| Crystal | Space group | System | experiment | Method | Remark | Result |
|---|---|---|---|---|---|---|
| Sc-Cu compound Sc3Cu8 | C2/m | - | - | r2SCAN | - | imaginary part of the interband dielectric function at 3 eV 13; imaginary part of the interband dielectric function at 5 eV 9.1 |
| amorphous Si72Mg28 oxynitride with 34% N | - | - | - | a learned potential | - | density ρ 2.706 g/cc; number density n 81.230 atoms/nm³; average cation coordination 4.198 |
| Er3Au3Sb4 | I-43d | at 600 K | - | r2SCAN | - | cubic force at classical thermal amplitudes (% of harmonic) 28; percent of heat-carrying phonon scattering due to four-phonon processes 11; percentage of lattice thermal conductivity from wave-like tunnelling 20 |
| Ni-Pt-Zn compound Ni2Pt3Zn4 | C2/m | - | - | r2SCAN | - | electric field gradient V_zz at Ni 1.77 ×10²¹ V/m²; asymmetry parameter η of the Ni EFG tensor 0.61; unsigned quadrupole coupling constant (QCC) of Ni 6.95 MHz; highest Ni NQR frequency 3.68 MHz |
| Ta(110)/Zr-terminated orthorhombic perovskite-type SrZrO3(101) stack | - | - | - | r2SCAN+rVV10 with HSE06 band edges | - | Schottky barrier height for electrons 1.50 eV |
| KSO3Cl | Pnma | - | - | r2SCAN | - | hole effective mass along the b axis 4.1 m_0 |
| B2PSb | R3m | germanium substituting for phosphorus (site 2 of 2), 1 of 18 replaced | - | SOGGA | doubtful: it includes the strain energy of another functional's geometry | ΔE_sub 0.5 eV |
| tin titanium oxide (Sn2TiO4) | P-3m1 | - | - | CAM-B3LYP | - | softest optical mode frequency at q = 0 (negative if unstable) -222.7 cm^-1 |
| C3F4 | Pbcn | - | C3F4 (P21/c): volume = 12.88 Å³/atom (100 K, diffraction) | r2SCAN+rVV10 | - | cell volume per atom 11 Å3/atom |
| Ti-Au-Al compound Ti2AuAl3 | R-3m | - | - | r2SCAN | - | mean atoms-in-molecules (AIM) charge on Ti 1.08 e; mean atoms-in-molecules (AIM) charge on Au -3.63 e; mean atoms-in-molecules (AIM) charge on Al 0.49 e |
| NbAs | I41md | +1.12% shear strain between [001] and [110] | - | r2SCAN-L | - | strain energy 0.529 meV per atom; τ_shear 0.859 GPa |
| Ni7GeSi2 | I4/mmm | - | - | r2SCAN | - | reflectivity for light of wavelength 450 nm 51 %; reflectivity for light of wavelength 550 nm 58 %; reflectivity for light of wavelength 633 nm 64 %; reflectivity for light of wavelength 650 nm 65 % |
| titanium copper silicide (Ti3CuSi3) | Cmcm | - | - | r2SCAN | - | shear modulus G 102 GPa; tensile modulus 252 GPa |
| Ag2SiTe3 | Cmc21 | - | - | HSE06 | - | computed bandgap energy 1.3 eV |
| Ba-Ir-In compound BaIr2In3 | Cmcm | - | - | r2SCAN | - | D(E_F) with spin-orbit interaction 0.48 per eV per atom |
| Rh5Al2As | Pbam | - | - | r2SCAN | - | imaginary part of the interband dielectric function at 0.5 eV 59; imaginary part of the interband dielectric function at 0.75 eV 38; imaginary part of the interband dielectric function at 1 eV 31; imaginary part of the interband dielectric function at 1.25 eV 32; imaginary part of the interband dielectric function at 1.5 eV 29; imaginary part of the interband dielectric function at 2 eV 29 |
| Tl2HSI | P4mm | arsenic substituting for sulfur, 1 of 6 replaced | - | r2SCAN | - | a 5.919 Å; lattice constant c 4.249 Å; average distance from the dopant site to its nearest neighbor 1.529 Å; atomic volume change ΔΩ/Ω_0 -0.338 % |
| MgLa2GeO6 | R-3 | germanium-on-magnesium antisite defect | - | r2SCAN with HSE06 band edges | - | 300 K emission peak width (FWHM) for capture of a VBM hole by the 0 charge state 0.74 eV |
| Sc-Hf-Zr compound ScHf2Zr | Imm2 | - | - | r2SCAN | - | absorption cross section per unit volume of a small sphere in water from 400 to 700 nm 12 μm²/μm³; absorption cross section per unit volume of a small sphere in water from 700 to 1350 nm 5.2 μm²/μm³ |
| wurtzite CdS | P63mc | - | formation enthalpy = -150 kJ/mol, or -0.78 eV/atom (298 K, thermochemical tables) | r2SCAN | - | formation energy from the elements -0.8 eV atom⁻¹ |
| Al2NP | P3m1 | - | - | vdW-DF2 | - | K_0 102 GPa |
| GeAs2O4 | P21/c | interstitial As | - | r2SCAN with HSE06 band edges | further charges may be stable | (0/−) acceptor level above the valence band 1.54 eV; (0/−) acceptor level below the conduction band 2.44 eV; (−/3−) transition level above the valence band 2.72 eV; (−/3−) transition level below the conduction band 1.26 eV |
| AcBr2I | Cmcm | +2% uniaxial strain along [010] | - | r2SCAN | - | a 4.714 Å; lattice parameter b 12.57 Å; lattice constant c 9.531 Å; density ρ 6.043 g/cc; average nearest-neighbor distance ⟨d_NN⟩ 3.238 Å; minimum first-shell coordination distance d_min of Br 3.184 Å |
| Sr-Au-Al compound Sr3Au4Al4 | Immm | - | - | r2SCAN | - | nearest-neighbour Au–Al distance 2.68 Å; nearest-neighbour Sr–Au distance 3.08 Å |
| barium yttrium selenide (Ba2YSe3) | P-3m1 | - | - | r2SCAN+rVV10 | - | density of states at the Fermi level 0.27 per eV per atom |
| niobium ruthenium boride (Nb2RuB2) | P4/mnc | - | - | revTPSS | - | cell volume per atom 12 Å3/atom |
| C40 CrSi2 | P6222 | uniaxial strain ε = -1.2% along [0001] | unstrained CrSi2 (P6222): thermal conductivity = 6.28 W/(m K), thermal conductivity = 10.5 W/(m K) (single crystal, in the basal plane, 300 K, less the electrons' part), thermal conductivity = 14.5 W/(m K) (single crystal, along c, 300 K, less the electrons' part) | r2SCAN | - | softest optical mode frequency at q = 0 (negative if unstable) 210.4 cm^-1; isotropic average of the lattice thermal conductivity tensor at 300 K 28.26 W/(m K); phonon thermal conductivity κ_ph in the plane normal to c at 300 K 23.93 W/(m K); c-axis lattice thermal conductivity at 300 K 36.91 W/(m K); isotropic average of the lattice thermal conductivity tensor at 300 K in the absence of isotopic disorder 30.08 W/(m K) |
| Sb in place of Si at the interface of Ti5Si3(10-11) on Si(001) | - | 1.69×10¹⁴ per cm² | - | r2SCAN | an idealized interface; this method failed its lab check | Φ_Bn 0.09 eV; barrier height for hole injection from the contact 0.69 eV |
| β-Al1.25Ga0.75O3/β-Al1.5Ga0.5O3, (010) orientation, at the in-plane lattice constant of β-Al0.25Ga1.75O3 | - | - | - | a dielectric-dependent hybrid + SOC | - | CBM of β-Al1.5Ga0.5O3 relative to β-Al1.25Ga0.75O3 0.179 eV; computed band gap E_g of β-Al1.25Ga0.75O3 6.448 eV; computed band gap E_g of β-Al1.5Ga0.5O3 6.705 eV |
| C4H3BrN2 | P21/c | at p = 6 GPa | C4H3BrN2 (P21/c) at ambient pressure: volume = 12.61 Å³/atom (193 K, diffraction) | rVV10 | - | cell volume per atom 10 Å3/atom |
| bismuth cadmium zirconium oxide (Bi2CdZrO6) | R3 | - | - | r2SCAN | - | nearest-neighbour Zr–O distance 2.04 Å; nearest-neighbour Cd–O distance 2.22 Å; nearest-neighbour Bi–O distance 2.23 Å |
| Am3Mg2Sb3O14 | R-3m | - | - | r2SCAN | - | hole eff. mass (ab plane) 2.7 m_0; effective hole mass along the crystallographic c axis 13 m_0 |